DFT results

We ran r2SCAN+U on KMnSn3O8 (Cm) and found that its electrons per atom (filled shells, K 3p) is 6.0, its band centre from the valence band top (filled shells, K 3p) is -14.12 eV, its electrons per atom (filled shells, Mn 3d) is 4.9, its band centre from the valence band top (filled shells, Mn 3d) is -4.46 eV, its electrons per atom (filled shells, Sn 5s) is 0.6 and its band centre from the valence band top (filled shells, Sn 5s) is -8.59 eV.
When Ba1 Cs1 Nb1 Se4 (P2_1/m, #11) is calculated with HSE06, the calculated band gap is 2.53 eV.
We ran r2SCAN+rVV10 on Au2 Cs2 P2 S6 (C2/m, #12) and found that its energy above hull is 0.0 meV/atom, its cohesive energy is 3.62 eV/atom, its density is 4.67 g/cm³ and its formation energy with spin-orbit coupling is -0.722 eV/atom.
We ran r2SCAN on a learned potential's paths on diffusion of interstitial Ca in bcc calcium metal (path: the easiest that leads in all three directions) and found that its migration barrier in all three directions is 0.17 eV.
We ran r2SCAN on Nb1 O24 P6 Sb3 (R3, #146) and found that its volume is 13.9 Å³/atom.
We ran r2SCAN on Ba1 O6 Ru2 (P-31m, #162) and found that its volume is 14.9 Å³/atom.
We ran r2SCAN on Ru2As3P (Pm) and found that its nearest neighbours (Ru–P) is 2.36 Å, its nearest neighbours (As–P) is 2.42 Å, its nearest neighbours (Ru–As) is 2.43 Å and its nearest neighbours (As–As) is 2.44 Å.
When Pt substituting for Bi in skippenite (Bi2Se2Te) (1 out of 14) is calculated with r2SCAN+D3(BJ), the calculated widest gap near the Fermi level is 0.640 eV and the calculated gap between filled and empty levels is 0.000 eV. In the lab, undoped Bi2Se2Te (alloy, R-3m) shows a band gap of 0.25 eV (ARPES at 10-80 K).
We ran r2SCAN on C14 NbCo2 (P6_3/mmc, #194) and found that its nearest neighbours (Co–Co) is 2.36 Å and its nearest neighbours (Nb–Co) is 2.80 Å.
When In1 Ir1 Ni1 Zr1 (F-43m, #216) is calculated with r2SCAN, the absorption of a small sphere in water (400 to 700 nm) is 10 μm²/μm³ and the absorption of a small sphere in water (700 to 1350 nm) is 6.5 μm²/μm³.
When In1 Na4 O8 Tl3 (R-3m, #166) is calculated with r2SCAN, the formation energy is -1.37 eV/atom.
We ran r2SCAN+rVV10 on MoTeSe (R3m) and found that its gap slope with pressure is -83.1 meV/GPa, its calculated gap slope with log volume is 3.04 eV, its calculated least direct gap slope with log volume is -0.86 eV and its hydrostatic bulk modulus is 36.5 GPa.
We ran r2SCAN+D4 on neutral Te on the Cd site (site 1 of 4) in Cd4 Se1 Te6 Zn3 (R3m, #160) (42-atom supercell, elemental reference states) and found that its formation energy is 2.61 eV.
We ran r2SCAN with HSE06 band edges on the Cr3Si/Si(111) interface, with P segregation (remark: this method failed its lab check) and found that its electron barrier is 0.63 eV and its hole barrier is 0.49 eV.
We ran r2SCAN+rVV10 on the InGaO3(11-20)/SiSe2(010) interface and found that its work of separation is 0.39 J/m², its shortest distance across is 2.88 Å and its interface dipole is 0.68 eV.
We ran r2SCAN on Ge4 Mn1 Pd3 Sr2 (P-4m2, #115) and found that its electrons per atom (filled shells, Ge 4p) is 3.1 and its band centre from the Fermi level (filled shells, Ge 4p) is -2.81 eV.
When delafossite AgScO2 (R-3m) (wavelength: 193) is calculated with HSE06, the refractive index at 193 nm on HSE06's bands is 1.78 and the birefringence at 193 nm on HSE06's bands is 0.266.
We ran r2SCAN on H1 Li2 O8 P2 Sc1 (P2_1, #4) and found that its formation energy is -2.66 eV/atom.
We ran r2SCAN+U on Ni5(Se2O5)2(HSeO3)2Cl4 (C2/c) and found that its field gradient Vzz (H) is 3.22 ×10²¹ V/m², its field gradient's asymmetry (H) is 0.17, its quadrupole coupling size (H) is 0.223 MHz and its highest NQR line (H) is 0.176 MHz.
When S substituting for O in Rb3WO3F3 (R3) (1 in 9) is calculated with HSE06, the calculated widest gap near the Fermi level is 4.194 eV and the calculated gap between filled and empty levels is 4.194 eV.
We ran r2SCAN on a (001)-oriented Nb1 Pd1 Si1 surface (Pnma, #62) (outermost layer Nb, subsurface Si) and found that its work function is 4.22 eV.
When Mg4Ga5Al2 (P2/m) is calculated with r2SCAN, the resistivity times mean free path along worst axis is 10.8 ×10⁻¹⁶ Ω m².
When RbNiIrCl6 (P312) is calculated with r2SCAN+U+rVV10, the electrons per atom (filled shells, Cl 3p) is 5.5 and the band centre from the valence band top (filled shells, Cl 3p) is -3.22 eV.
When p-type transport in Bi2 Cu2 O2 S1 Se1 (P4mm, #99) is calculated with r2SCAN+SOC (remark: The undoped crystal's own electrons and holes change the coefficient by 10 μV/K or more up to 10¹⁸ per cm³ at 300 K, up to 10¹⁹ at 600 K and up to 10²⁰ at 900 K, and the second set's often at heavier doping and lower temperature too. Those values, of which some even have their sign reversed, hang on the gap, and on giving electrons and holes the same relaxation time. r2SCAN usually makes a gap too narrow. HSE06 gives these bands a gap of 0.82 eV), the highest power factor over relaxation time (300 K) is 26 ×10¹⁰ W/(m K² s), the highest power factor over relaxation time (600 K) is 44 ×10¹⁰ W/(m K² s) and the highest power factor over relaxation time (900 K) is 56 ×10¹⁰ W/(m K² s).
When C4H20MnN4O18V6 (P-1) is calculated with r2SCAN+U+rVV10, the energy above hull is 110 meV/atom and the density is 2.51 g/cm³.
We ran r2SCAN+rVV10 on Br1 I1 O2 W1 (Cc, #9) and found that its electron effective mass is 0.45 m_e.
We ran r2SCAN+U+rVV10 on Cl8 Cr1 In3 Tl3 (C2/m, #12) and found that its energy above hull is 93 meV/atom, its density is 4.39 g/cm³ and its formation energy with spin-orbit coupling is -1.000 eV/atom.
We ran r2SCAN+rVV10 on CsAt2 (I4/mmm) and found that its distance to the next valence band is 0.04 eV.
We ran r2SCAN on a (110)-oriented Ir2 S4 Zn1 surface (Fd-3m, #227) (outermost layer ZnIrS2, subsurface S, from the bulk band edges) and found that its surface electron affinity is 4.28 eV.
We ran r2SCAN+rVV10 on TiGeMoS4 (P3m1) (remark: the magnetic order is undecided) and found that its largest atomic moment is 0.41 μB, its magnetisation is 0.06 T, its size of the spin polarisation at Fermi level is 70 % and its lead of parallel spins over the best other order is 0.0 meV per magnetic atom.
We ran r2SCAN on half-Heusler ZrIrAs and found that its mean on site force constant (Zr) is 236 N/m, its mean on site force constant (Ir) is 200 N/m and its mean on site force constant (As) is 145 N/m.
When Ca6 Ge1 In5 (Cmmm, #65) is calculated with r2SCAN, the interband ε2 (3 eV) is 9.2 and the interband ε2 (5 eV) is 4.8.